Computed values

According to QSGW, SrGe₂S₃ (space group P3̄m1) has a theoretical band gap E_g of 1.45 eV. According to hybrid DFT (HSE06), Na3BiSiO4(CO3) (space group P21/m) has a theoretical band gap E_g of 4.49 eV. Measurements on unstrained CdGa2O4 (Fd-3m) find a band gap of 3.5 eV (powder, diffuse reflectance). According to r2SCAN0, cadmium gallium oxide (CdGa₂O₄) (space group P4̄2m) (+2.4% biaxial strain in the (001) plane, other dimensions held) has a theoretical band gap E_g of 3.99 eV. At the hybrid DFT (HSE06) level, CaFePoO₆ (space group P3̄1c) shows a theoretical band gap E_g of 1.87 eV. According to DFT (r2SCAN), NaBaAgSnTeS₃ (space group P1) has a theoretical band gap E_g of 1.66 eV. According to hybrid DFT (HSE06), Na₃CrNp₂S₆ (space group C2/m) has a theoretical band gap E_g of 0.93 eV. According to DFT (r2SCAN), SrMg₃ (space group R3̄m) has a theoretical band gap E_g of 0.00 eV. At the DFT (r2SCAN) level, Ba2ZnIn3 (space group Cm) shows a theoretical band gap E_g of 0.00 eV.